Simulation summary

compound  symmetry  system  method  remark  theoretical band-gap energy [eV]  measured
C₁₆H₈S₄Se₄  P-1  -  hybrid DFT (HSE06)  -  3.42  -
Ag2HgSnSe2Te2  Fmm2  -  HISS+SOC  doubtful  0.42  -
CaYNb₂O₇  Imma  -  hybrid DFT (HSE06)  -  1.15  -
SrCaO₂  P-3m1  (3,3) superlattice  hybrid DFT (HSE06)  -  4.82  -
FePt2Ni  P4/mmm  +1.5% biaxial strain in the (001) plane  rMS-RPBEl  -  0.00  -
La₅Sn₃As  P6₃/mcm  -  hybrid DFT (HSE06)  -  0.00  -
Sn₂Te₃  P-1  -  hybrid DFT (HSE06)  -  0.36  -
Ca₆P₃N  R-3  -  r2SCAN+rVV10  -  1.67  -
HfZrS₃Se  Pm  -  HSE06+D3(BJ)  -  1.21  -
C₉H₁₀NO₉Sm  P-1  -  hybrid DFT (HSE06)  4f levels left out  3.74  -
NbW₂RuC₄  Cmm2  -  DFT (r2SCAN)  -  0.00  -
calcium stannate  Cmcm  uniaxial strain ∥ [100]: -1%  hybrid DFT (HSE06)  -  4.43  unstrained CaSnO3 (Pnma): band gap = 4.6 eV (powder, diffuse reflectance)